Calculated properties

ZrPdP (space group Pnma, orthorhombic); r²SCAN; volume: 16 Å³ per atom
CsRaBi (space group P4/nmm, tetragonal); PBE; density: 5.29 g/cm³; cohesive energy: 2.14 eV/atom
GdVWO6 (space group P312); r²SCAN; calculated band gap: 0.6 eV
InTiAsO₆ (space group P312, trigonal), pH: 7; a Pourbaix diagram (r2SCAN, with tabulated energies of ions and oxides); driving force to decompose in water at pH 7 and 1.23 V: 0.07 eV per atom; share of its atoms other than O and H that dissolve or leave as gas at pH 7 and 1.23 V: 0.0 %; volume of the solids with oxygen that it turns into at pH 7 and 1.23 V, over its own: 1.7
CaFe₄Sb₁₂ (space group Im3̄, cubic); r²SCAN; density: 7.36 g/cm³; energy above competing phases: 47 meV/atom; cohesive energy: 3.10 eV/atom; states at Fermi level: 0.25 per eV per atom
MgTiPd₂ (space group Fm3̄m, cubic); r2SCAN, for the best-conducting or the mean polarisation (remark: above a zero of ε1 at 2.06 eV that is too damped to count); energy of the lowest plasmon for the best-conducting or the mean polarisation: 9.99 eV
AlB2-type ScB₂ (space group P6/mmm, hexagonal), at p = 3 GPa; PBEsol; change in volume: -1.452 %
NaCuFe₂S₄ (space group Cm, monoclinic); r²SCAN; largest altermagnetic splitting: 0.36 eV; mean altermagnetic splitting: 0.088 eV; lead of the best altermagnetic order over the best other: 0.2 meV per magnetic atom
ordered GeS₀.₂₅Se₀.₇₅ (space group Pm, monoclinic), at p = 3 GPa; rev-vdW-DF2; mean electron mass: 0.18 electron masses
hcp Tc; PET-OMAD-S (machine-learned potential); elastic constant C44: 114.2 GPa; Poisson's ratio (Hill average): 0.333; longitudinal speed of sound in a polycrystal: 5.969 km/s; transverse speed of sound in a polycrystal: 2.985 km/s; elastic Debye temperature: 413.6 K [expt.: Poisson's ratio 0.309 (hcp, polycrystal, 298 K), longitudinal speed of sound 6220 m/s (hcp, polycrystal, 298 K), transverse speed of sound 3270 m/s, or 3.27 km/s (hcp, polycrystal, 298 K), Debye temperature 454 K (compiled low-temperature limit)]
Nb2NiSi2 (space group Cm), interstitial He; r²SCAN; binding energy of one added He atom: -2.62 eV; volume that one added He atom takes up: 5.0 Å³; change of the cell's net moment with one He atom added: 0.00 μB
Rh2TlBi (space group P-6m2); r²SCAN; volume: 21 Å³ per atom
sobolevskite (PdBi), at the lattice parameters of PdTe; PBEsol; mean distance to the nearest neighbour: 2.781 Å; mean distance from the Bi site to its 6 nearest neighbours: 2.781 Å
Ca₃FeSnO₆ (space group R3̄c, rhombohedral); r2SCAN+U; density: 4.60 g/cm³; energy above competing phases: 97 meV/atom
CaNiGeH (space group P4/nmm, tetragonal); PBEsol; density: 4.87 g/cm³; states at Fermi level: 0.35 per eV per atom
Cd₃Pb (space group Pm3̄m, cubic); r²SCAN; volume: 25 Å³ per atom
Ti₂CuAl (space group P4/mmm, tetragonal); PBEsol; volume: 15 Å³ per atom
TlLaSe2 (space group R-3m); r2SCAN+rVV10; density: 6.57 g/cm³; energy above competing phases: -4 meV/atom; cohesive energy: 4.64 eV/atom
NaBH₄ (space group Cc, monoclinic); PBE; shear modulus: 4.9 GPa
SrPtAl₂(010) slab (space group Cmcm, orthorhombic); RPBE; adsorption energy of whole N2 in RPBE: -0.19 eV
Na4P2S6 (space group C2/m); HSE06; calculated band gap: 3.9 eV
C (space group R3̄m, rhombohedral), (0001) in-plane biaxial strain of -2%; rev-vdW-DF2; lattice constant a: 2.416 Å; lattice constant c: 20.32 Å; density: 2.331 g/cm³; mean distance to the nearest neighbour: 1.395 Å; shortest distance from C to its first shell of neighbours: 1.395 Å; longest distance from C to its first shell of neighbours: 1.395 Å [expt.: unstrained C (pyrolytic carbon): density 2.21 g/cm³]
ZrNiGe2 (space group Pmn21); vdW-DF-cx (remark: doubtful: it includes the strain energy of another functional's geometry); energy of formation: -0.5 eV per atom
Na₃TeCl (space group Pm3̄m, cubic); r2SCAN+rVV10; net moment: 0.0 μB per atom